DFT results

Ca3Pd20Si6 (Fm-3m)
functional: r2SCAN
real dielectric function ε$_1$(633 nm): -6.7
imaginary permittivity ε″ at 633 nm: 14

HfVSe$_4$ (C2/m, monoclinic)
functional: r²SCAN+rVV10
magnitude of the V quadrupole coupling constant: 3.47 MHz
V NQR frequency ν$_{NQR}$ (highest line): 0.689 MHz

CePd2Si2 (I4/mmm, tetragonal)
functional: r2SCAN
bulk modulus B$_0$: 127 GPa

Sr$_2$RhGe (R3m, rhombohedral)
functional: r²SCAN+rVV10
calculated monolayer bandgap E$_g$: 0.00 eV

Ca2HfSnN4 (P2/m), at 600 K
functional: r2SCAN
a-axis phonon thermal conductivity κ$_{ph}$: 3.9 W/(m K)
κ$_{ph}$ ∥ b: 5.4 W/(m K)
lattice thermal conductivity along the c axis: 3.1 W/(m K)

AgZnPS$_4$ (I-4, tetragonal), 600 K
functional: r2SCAN
a-axis lattice thermal conductivity of a single 100 nm grain: 0.66 W/(m K)
lattice thermal conductivity κ$_L$ of an individual 100 nm crystallite along the b axis: 0.66 W/(m K)
single-grain lattice thermal conductivity κ$_l$ (c axis, 100 nm grain): 0.67 W/(m K)

Mg$_2$Cd$_2$Te$_3$Se (C2, monoclinic), V$_\text{Mg}$ center, at the allowed chemical potentials that minimize its formation energy
functional: r²SCAN+rVV10 with HSE06 band edges
remark: further charges may be stable
formation energy in the +3 charge state with the Fermi level at the valence band maximum: 1.54 eV
formation energy in the +2 charge state with the Fermi level at the valence band maximum: 1.40 eV
formation energy in the 0 charge state with the Fermi level at the valence band maximum: 2.24 eV
formation energy in the -1 charge state with the Fermi level at the valence band maximum: 2.76 eV
formation energy in the -2 charge state with the Fermi level at the valence band maximum: 3.98 eV

Zn$_2$SnSiAs$_4$ (I-4, tetragonal), C$_\text{As}$ center
functional: r²SCAN with HSE06 band edges
(-/0) thermodynamic transition level above the valence band edge: 0.02 eV
(-/0) thermodynamic transition level below the conduction band edge: 1.34 eV

LaFe$_6$Pt$_2$InSb$_{24}$ (R-3, rhombohedral), (3-1-24) facet, NM calculation
functional: r2SCAN
vacuum work function: 4.2 eV

LaMgPtGe$_2$ (I-4m2, tetragonal)
functional: HSE06
lowest Γ-point phonon frequency excluding acoustic modes (imaginary reported as negative): 68.86 1/cm

Cu$_2$ZnIn$_2$S$_5$ (Cm, monoclinic), V$_\text{Cu}$ center, Wyckoff 2a (0.2, 0, 0.2), at the chemical potential limit that most favors the defect
functional: r²SCAN with HSE06 band edges
defect formation energy at mid-gap: 0.05 eV

Sc$_2$AsO$_2$ (I4/mmm, tetragonal)
functional: r2SCAN
bulk modulus B$_0$: 97 GPa

MoTe$_2$ (P-6m2, hexagonal)
functional: r²SCAN+rVV10 and r²SCAN
frequency of the most intense Raman mode: 178 1/cm
percent area of the most intense Raman band: 91
scattering efficiency of the most intense Raman band: 7900 ×10⁻⁹ per cm per sr
sum of the scattering efficiencies of all Raman lines: 8700 ×10⁻⁹ per cm per sr
mean optical dielectric constant: 15.18
measured: MoTe2 (2H, P63/mmc): electronic permittivity 8.4 (along c, from reflectance at 1.6 um, at liquid-nitrogen temperature)

Na2TeO4 (Pbcn)
functional: r2SCAN
average volume per atom: 13 Å^3/atom
measured: volume 13.22 Å³/atom (diffraction)

MgIn$_2$HfO$_6$ (R3, rhombohedral)
functional: r2SCAN
calculated smallest direct gap: 3.27 eV
calculated band gap in the presence of spin-orbit coupling: 3.24 eV

P-4m2 AlGaAs2(112) [zincblende (110)] on I-42d MgGeAs2(110)
functional: r²SCAN+rVV10
interfacial work of separation: 1.67 J m-2
shortest cross-interface distance d$_{min}$: 2.41 Å
interface dipole barrier: 0.22 eV

Bi$_2$WO$_6$ (Cmc2$_1$, orthorhombic)
functional: r2SCAN
principal component of the electric field gradient at the bismuth site: -47.1 ×10²¹ V/m²
asymmetry parameter of the electric field gradient at Bi: 0.24
magnitude of the Bi quadrupole coupling constant: 480 MHz
Bi NQR frequency ν$_{NQR}$ (highest line): 79.7 MHz
principal component of the electric field gradient at the tungsten site: -38.2 ×10²¹ V/m²
asymmetry parameter of the electric field gradient at W: 0.18

YIr4B4 (P42/n), electrons
functional: HSE06+SOC
Seebeck coefficient S at T = 600 K and doping concentration 1e+18 cm⁻³: 12 μV/K
Seebeck coefficient S at T = 600 K and doping concentration 1e+19 cm⁻³: 12 μV/K
Seebeck coefficient S at T = 600 K and doping concentration 1e+20 cm⁻³: 12 μV/K
Seebeck coefficient S at T = 600 K and doping concentration 1e+21 cm⁻³: 12 μV/K

P-3m1 SnSe2(0001) on P63/mmc MoTe2(0001)
functional: r²SCAN+rVV10
interfacial work of separation: 0.266 J m-2
shortest film–substrate distance: 3.59 Å
potential step due to the interface dipole: 0.653 eV

Am$_3$N$_2$ (P-3m1, trigonal)
functional: r²SCAN+rVV10
nearest-neighbour Am–N distance: 2.42 Å

CaAs$_3$ (P-1, triclinic), (1-10) facet
functional: r²SCAN+rVV10
E$_{surf}$: 0.7 J m-2

NbNi$_2$ (Immm, orthorhombic), (001)-plane biaxial strain: +1.2%
functional: PBEsol
near-Fermi-level density of states (DOS, window half-width ≈ 0.2 eV): 0.729 states/eV per atom
mean Fermi speed: 3.833 10⁵ m/s
strain energy E$_s$: 4.035 meV/atom
⟨σ$_∥$⟩ (tension positive): 4.243 GPa

a-Si$_{0.72}$Y$_{0.28}$O$_{0.572}$N$_{0.858}$
functional: r²SCAN+rVV10
remark: a learned potential made the glass
specific heat capacity in the harmonic approximation at 500 K: 0.738 kJ/(kg K)
specific heat capacity in the harmonic approximation at 600 K: 0.782 kJ/(kg K)

HfZrCo4 (F-43m)
functional: r2SCAN
DOS at the Fermi level (SOC included): 0.53 per eV per atom
atomisation energy per atom including spin-orbit effects: 5.27 eV/atom